crystal	symmetry	case	functional	remark	result
ScRhP	Pnma	-	r2SCAN+rVV10	-	magnetic moment 0.00 μB per atom
Al2 Ta1 Zr1	Pnma	-	r2SCAN	-	nearest-neighbour Al–Al distance 2.61 angstrom; nearest-neighbour Ta–Al distance 2.76 angstrom; nearest-neighbour Zr–Al distance 2.81 angstrom
CrCmO4	I4_122	-	r2SCAN+U	-	average electron effective mass 3.00 m₀
Ba4AgZr3O12	Im-3m	-	r2SCAN	-	nearest-neighbour Zr–O distance 2.08 angstrom; nearest-neighbour Ag–O distance 2.10 angstrom; nearest-neighbour Ba–O distance 2.96 angstrom
Ga3 Pt2 Y1	P6/mmm	-	r2SCAN	-	ΔEf -0.87 eV per atom
Ag1 Au3 Ta4 Zr4	I4mm	-	HSE06	-	ΔEf -0.27 eV per atom
La2 S2 Te1	Immm	-	LDA	-	mean atomic volume 34.0 A^3/atom
Al1 In3 P2 Sb2	Amm2	ε_[100] = -1%, uniaxial	PET-OMAD-S (machine-learned potential)	-	mean atomic volume 28.2 A^3/atom
ilmenite-type magnesium metagermanate	-	-	a hybrid's calculation of manganese's light (HSE06 ΔSCF on r2SCAN+U's structure, scaled to measurement)	-	Mn²⁺ photoluminescence (PL) energy 1.802 eV
Hf1 Ni2 P2 Y1	P6_3/mmc	-	r2SCAN	-	σ_abs/V for a small spherical nanoparticle in water at λ = 400–700 nm 16 μm²/μm³; σ_abs/V for a small spherical nanoparticle in water at λ = 700–1350 nm 7.4 μm²/μm³
Bi1 C1 Hf3	Cmcm	-	r2SCAN	-	electron occupation of the 5d subshell per hafnium atom 3.1; EF-referenced center of mass of the occupied Hf 5d partial DOS -2.56 eV; electron occupation of the 2p subshell per carbon atom 3.3; EF-referenced center of mass of the occupied C 2p partial DOS -3.76 eV; electron occupation of the 6s subshell per bismuth atom 1.5; EF-referenced center of mass of the occupied Bi 6s partial DOS -12.14 eV
Cr3 Si4 (112)	I4/mmm	spin-paired calculation	PBEsol	-	workfunction 4.31 eV
Cu1 Rh1	I4_1/amd	neutral copper-on-rhodium antisite, 32-atom supercell	r2SCAN	-	average outward relaxation of the first-neighbor shell around the defect -0.015 angstrom; greatest distance moved by any host atom 0.046 angstrom
Nb2W3	I4/mmm	-	r2SCAN	-	modulus of elasticity in shear 99.3 GPa; Young's modulus E 264 GPa; Poisson's ratio (μ) 0.33; density 14.7 g/cc; bulk modulus under hydrostatic loading 257 GPa; AU 0.28
Ca1 Cu1 La1 Ni1	Amm2	[001] axis strained by -4.5%, remaining dimensions unchanged	PET-OMAD-S (machine-learned potential)	doubtful: it relaxed to a cell whose proportions differ from the given one's by over 8%	minimum optical phonon frequency ω_min at the Γ point (imaginary modes negative) 95.37 1/cm
Cs1 Cu1 Ge1 S4 (101)	P4_2/mnm	-	r2SCAN	perhaps lowered by a distortion	surface energy γ 0.25 J/m²